RuAl3 (I4/mmm) / r2SCAN meta-GGA / rigidity modulus 77 GPa / Young's modulus (Y) 199 GPa
Na2Cd(PO4)F (Pnma) / r2SCAN shifted to the HSE06 gap / direct absorption onset at α = 1 μm⁻¹ 6.01 eV / calculated E_onset − Eg 1.05 eV / direct absorption onset at α = 10 μm⁻¹ 6.81 eV / α at 589 nm (direct transitions only) 0.00 per μm / ideal PCE at 0.5 μm absorber thickness (direct transitions only) 0.0 %
intermetallic YAl (Pbcm) / r2SCAN meta-GGA / electron occupation of the 4d subshell per yttrium atom 2.1 / Y 4d-band center vs. EF (occupied states) -1.60 eV / electron occupation of the 3p subshell per aluminum atom 2.4 / Al 3p-band center vs. EF (occupied states) -2.27 eV
zirconium chloride ZrCl3 (C2/m) / r2SCAN+rVV10 / bulk modulus K 21 GPa
barium silver copper fluoride BaAg2CuF6 (P21/c) / r2SCAN+U / convex hull distance ΔE_hull 79 meV per atom / ρ 5.67 g/cm³
Sc3CF3 (R-3) / r2SCAN+rVV10 / rigidity modulus 42.8 GPa / Young's modulus (Y) 109 GPa / transverse contraction ratio 0.27 / ρ 3.71 g/cm³ / incompressibility K 51.8 GPa / universal elastic anisotropy (AU) 6.3
ThRh2Cd (P4/mmm) / r2SCAN meta-GGA / Bader partial charge averaged over Th sites 1.62 e / Bader partial charge averaged over Rh sites -0.86 e / Bader partial charge averaged over Cd sites 0.10 e
potassium titanium chloride KTiCl4 (C2/c) / r2SCAN+U+rVV10 / convex hull distance ΔE_hull 44 meV per atom / ρ 1.99 g/cm³
intermetallic ZrAuZn (P63/mmc) / r2SCAN meta-GGA / N(EF) 0.46 per eV per atom
Pd8Ge2P (C2/m) / r2SCAN meta-GGA / R(450 nm) 49 % / R(550 nm) 54 % / R(633 nm) 55 % / R(650 nm) 55 %
barium titanium oxide BaTi2O5 (Pnma), uniaxial [010] strain of +1.6% / r2SCAN meta-GGA / a-axis length 10.21 angstrom / unit-cell parameter b 3.987 angstrom / length of lattice vector c 10.87 angstrom / ρ 4.702 g/cm³ / nearest-neighbor distance averaged over all atoms 1.940 angstrom / shortest center-to-vertex distance in the Ba coordination polyhedron 2.726 angstrom [lab value: BaTi2O5 (Pnma): a = 10.238, b = 3.927, c = 10.928 Å (diffraction, on the paper's own axes); unstrained BaTi2O5 (monoclinic, C2): density 5.2 g/cm³ (single crystal)]
intermetallic La2NiGa12(001) (P4/nbm), 2 Ga termination above Ga / r2SCAN meta-GGA / surface energy σ 0.98 J/m2
uranium ruthenium boride URu4B4 (I41/acd) / r2SCAN meta-GGA / calculated SOC-corrected band gap 0.00 eV [lab value: URu4B4 (phase not stated): band gap 0 eV (a metal, no gap)]
amorphous Al2O3-ZrO2 (molar ratio 62.6:37.4) / r2SCAN+rVV10 (remark: a learned potential made the glass) / specific heat capacity in the harmonic approximation at 100 K 0.197 J g⁻¹ K⁻¹ / specific heat capacity in the harmonic approximation at 150 K 0.341 J g⁻¹ K⁻¹ / specific heat capacity in the harmonic approximation at 200 K 0.467 J g⁻¹ K⁻¹ / specific heat capacity in the harmonic approximation at 250 K 0.568 J g⁻¹ K⁻¹ / specific heat capacity in the harmonic approximation at 300 K 0.647 J g⁻¹ K⁻¹ / specific heat capacity in the harmonic approximation at 400 K 0.754 J g⁻¹ K⁻¹
Ba3PdO (C2/c) / r2SCAN+rVV10 / N(EF) 0.53 per eV per atom
I41/a SrWO4(112) on Pnma Ca2Si(001) / r2SCAN+rVV10 with HSE06 band edges / VBO (SrWO4 − Ca2Si) -5.32 eV / CBO (SrWO4 − Ca2Si) -0.0435 eV